compound  space group  theory  B0 [GPa]  experimental value
Sr₂Ta₂O₇  Cmcm, orthorhombic  r2SCAN  141  -
La₂Rh₃IrGa₄  P4̄m2, tetragonal  r2SCAN  114  -
Pt₅ZnAs  P4/mmm, tetragonal  r2SCAN  215  -
MnAl₂O₄ spinel  Fd3̄m, cubic  PBEsol, Reuss's bound at 300 K, on the crystal relaxed again in that  187  bulk modulus = 200 GPa (single crystal, Brillouin scattering)
Ti3MoIn2  P4/mmm  PET-MAD-S 1.6 (machine-learned potential)  104  -
Mg₃Pd₂Zn₇  R3̄m, rhombohedral  r2SCAN  86  -
Sc2RuIr3Si4  P-4m2  r2SCAN  196  -
ZrNbAl₂  Pnma, orthorhombic  r2SCAN  122  -
V4O7  P-1  r²SCAN+U  217  -
Nb₂NiAs  P2₁/m, monoclinic  r2SCAN  206  -
B2 FeCo  Pm3̄m, cubic  r²SCAN+rVV10  208  bulk modulus = 188 GPa (300 K)
Ce₂(C₃H₂O₆)₃·6H₂O  R32, rhombohedral  r²SCAN+rVV10  39  -